Calculated properties

Within DFT (r2SCAN), Ba2Sn (space group P63/mmc) is found to have a formation energy of -0.72 eV per atom.
LaHgGa (space group P63/mmc) was studied in DFT (PBEsol), where its formation energy equals -0.60 eV per atom.
Within DFT (r2SCAN), Na5As2H (space group R3m) is found to have a formation energy of -0.47 eV per atom.
Within DFT (r2SCAN), W2BeB2 (space group Immm) is found to have a formation energy of -0.33 eV per atom.
CsIn2SbO6 (space group C2/m) was studied in DFT (r2SCAN), where its formation energy equals -1.77 eV per atom.
Within DFT (PBEsol), cesium chloride (CsCl) (space group P63/mmc) is found to have a formation energy of -1.97 eV per atom. As measured, CsCl (Pm-3m) has a formation enthalpy of -433 kJ/mol, or -2.24 eV/atom (298 K).
Y2PoS (space group R-3m) was studied in r2SCAN+rVV10, where its formation energy equals -1.77 eV per atom.
ZrRuPtSi2 (space group I-4m2) was studied in WC (remark: doubtful: it includes the strain energy of another functional's geometry), where its formation energy equals -0.88 eV per atom.
Cr3Si-type V3Ge was studied in DFT (PBEsol), where its formation energy equals -0.39 eV per atom. Experiment gives it a formation enthalpy of -141.2 kJ/mol (cubic, 298 K).
Within r2SCAN+U, GdFeTiO5 (space group Pbam) is found to have a formation energy of -3.01 eV per atom.
Within hybrid DFT (HSE06), SrCa(O2)2 (space group P2/c) is found to have a formation energy of -1.95 eV per atom.
NiMnCl6 (space group R-3) was studied in r2SCAN+rVV10, where its formation energy equals -1.09 eV per atom.
Within r2SCAN+U, K2MnP2O7 (space group P1) is found to have a formation energy of -2.51 eV per atom.
Ga6As5N (space group P31m) was studied in MACE-MPA-0+D3(BJ) (machine-learned potential), where its formation energy equals -0.28 eV per atom.
Within r2SCAN+SOC, Pd2AuAgSn (space group P3m1) (remark: doubtful: it includes the strain energy of another functional's geometry) is found to have a formation energy of -0.19 eV per atom.
Within DFT (PBEsol), NbWC (space group Pmn21) is found to have a formation energy of -0.38 eV per atom.
C15 LuRh2 was studied in DFT (PBE), where its formation energy equals -0.73 eV per atom.
WPo3O9 (space group P-3) was studied in r2SCAN+rVV10, where its formation energy equals -1.44 eV per atom.
Within DFT (r2SCAN), Ba(OH)Br (space group Pnma) is found to have a formation energy of -2.21 eV per atom.
Mn2BeSi3 (space group P4mm) was studied in DFT (r2SCAN), where its formation energy equals -0.27 eV per atom.
LiCuBeSe2 (space group P-4m2) was studied in DFT (r2SCAN), where its formation energy equals -0.72 eV per atom.
MnAlF5 (space group Cmcm) was studied in r2SCAN+U, where its formation energy equals -3.47 eV per atom.
Within DFT (PBEsol), LuZnSn (space group F-43m) is found to have a formation energy of -0.34 eV per atom.
KCuTiSe3 (space group Cmc21) was studied in DFT (r2SCAN), where its formation energy equals -1.15 eV per atom.
KAsH2 (space group C2) was studied in DFT (PBEsol), where its formation energy equals -0.22 eV per atom.
Within DFT (r2SCAN), magnesium azide (Mg(N3)2) (space group P2/m) is found to have a formation energy of 0.06 eV per atom.
Within DFT (r2SCAN), CsBaBiF6 (space group P21/m) is found to have a formation energy of -3.23 eV per atom.
Cs2TlLuF6 (space group Fm-3m) was studied in r2SCAN+rVV10, where its formation energy equals -3.36 eV per atom.
Within r2SCAN+U+rVV10, CuTiCl6 (space group P-1) is found to have a formation energy of -1.28 eV per atom.
KNbO3 (space group R-3) was studied in hybrid DFT (HSE06), where its formation energy equals -2.45 eV per atom. When KNbO3 (orthorhombic perovskite, Amm2) is measured, the formation enthalpy is -1336 kJ/mol, or -2.769 eV/atom (powder, 298 K, oxide melt solution calorimetry with thermochemical cycle).
NiIn2Sn (space group Cmcm) was studied in DFT (r2SCAN), where its formation energy equals -0.08 eV per atom.
RhNiTi2 (space group P4/mmm) was studied in WC (remark: doubtful: it includes the strain energy of another functional's geometry), where its formation energy equals -0.57 eV per atom.